Task: estimate the r2SCAN+rVV10 result for anti-K2NiF4-type Ba4As2O.
Answer: averaged effective mass of the heavier carrier type (electron or hole) 0.45 m_e

Task: estimate the r2SCAN+rVV10 result for PNH3Cl3 in P21/m, monoclinic.
Answer: crystallographic density Dx 2.06 g/cc, formation energy with respect to competing phases 94 meV per atom and cohesive energy (E_coh) 3.07 eV atom⁻¹

Task: estimate the r²SCAN result for CeNiAl in P-62m.
Answer: phonon-limited resistivity at 300 K along the most conductive direction (r2SCAN) 41.05 uOhm cm

Task: estimate the PET-OMAD-S (machine-learned potential) result for CuInTe2 in I-42d (remark: without LO-TO splitting).
Answer: highest optical phonon frequency at Γ 182 cm^-1

Task: estimate the DFT-LDA result for full-Heusler YPd2Sn.
Answer: V/N 18.2 Å^3/atom
In the lab, it shows a volume of 18.81 Å³/atom (diffraction).

Q: What does r2SCAN+rVV10 give for the gold indium selenide AuInSe2 in I-42m, tetragonal?
A: The crystallographic density Dx is 7.04 g/cc, the formation energy with respect to competing phases is 16 meV per atom and the cohesive energy (E_coh) is 3.39 eV atom⁻¹.

Q: What does PBEsol+D3(BJ) give for the (100) surface of In2AlSb3 in I-4m2 (4.5 Å film) (remark: doubtful: it includes the strain energy of another functional's geometry)?
A: The γ_surf is 0.65 J/m2.

Q: What does r2SCAN+D4 give for UXeF9 in P-1, triclinic?
A: The calculated direct gap Eg^dir is 1.83 eV.

Task: estimate the GGA-PBEsol result for rhombohedral Al4C3 in R-3m, rhombohedral (at 4 gigapascals) (remark: without LO-TO splitting).
Answer: highest optical phonon frequency at Γ 881 cm^-1
As measured, Al4C3 (R-3m) at ambient pressure has a highest zone-centre phonon of 864.4 cm⁻¹ (powder, Raman).

Task: estimate the r²SCAN result for CaIn2Pb2 in C2/m.
Answer: magnetic moment per atom 0.00 μB/atom

Task: estimate the PBE+rVV10L result for a sheet of bismuth telluride Bi2Te3 in R-3m, rhombohedral (number of layers: 3).
Answer: cleavage energy 0.31 J/m2

Task: estimate the PET-OMAD-S (machine-learned potential) result for the gallium aluminum phosphide GaAlP2 in P3m1, trigonal.
Answer: V/N 20.3 Å^3/atom